Calculated properties

## C₁₀H₁₆Br₂N₂Ni [P1̄, no. 2]
r2SCAN+rVV10 results
calculated E_g^dir: 2.11 eV

## ordered MoSe₁.₅S₀.₅ [P6̄m2, no. 187]
GW (G0W0@r2SCAN) results
calculated E_g^dir: 0.93 eV
QP weight at the VBM: 0.74
Z_CBM: 0.73
calculated E_g (with SOC): 0.77 eV
calculated min. direct gap (incl. SOC): 0.87 eV

## TcBr2 [C2/m]
DFT-HSE06 results
calculated E_g^dir: 2.10 eV
calculated E_g (with SOC): 2.08 eV

## MnPSe₃ [R3̄, no. 148]
r2SCAN+rVV10 results
calculated E_g^dir: 1.65 eV
measured: band gap = 2.5 eV

## Pr₃SiN₃Se₂ [R3̄, no. 148]
DFT-HSE06 results
remark: 4f levels left out
calculated E_g^dir: 3.00 eV

## Ba3Ti2S7 [I4/mmm]
DFT-HSE06 results
calculated E_g^dir: 0.82 eV
calculated E_g (with SOC): 0.58 eV
calculated min. direct gap (incl. SOC): 0.76 eV

## Li18Cd11Sn9SbHS39 [P1]
DFT-HSE06 results
calculated E_g^dir: 2.66 eV
calculated E_g (with SOC): 2.66 eV

## C₃₆H₁₆N₄O₂ [P1̄, no. 2]
r2SCAN+rVV10 results
calculated E_g^dir: 0.81 eV

## orthorhombic PbCsBr₃
DFT-HSE06 results
calculated E_g^dir: 3.83 eV
calculated E_g (with SOC): 3.20 eV
calculated min. direct gap (incl. SOC): 3.29 eV

## ordered Mg₀.₇₅Cd₀.₂₅Te [P4̄3m, no. 215]
DFT-HSE06 results
calculated E_g^dir: 2.76 eV
calculated E_g (with SOC): 2.47 eV
calculated min. direct gap (incl. SOC): 2.47 eV
measured: Mg0.75Cd0.25Te (alloy, F-43m): band gap = 2.8 eV (film)

## CsK2Ag3Bi2 [R-3m]
DFT-HSE06 results
calculated E_g^dir: 1.48 eV
calculated E_g (with SOC): 1.09 eV
calculated min. direct gap (incl. SOC): 1.09 eV

## Pb3O4 [P42/mbc], on the r2SCAN structure
PBE0 results
calculated E_g^dir: 2.84 eV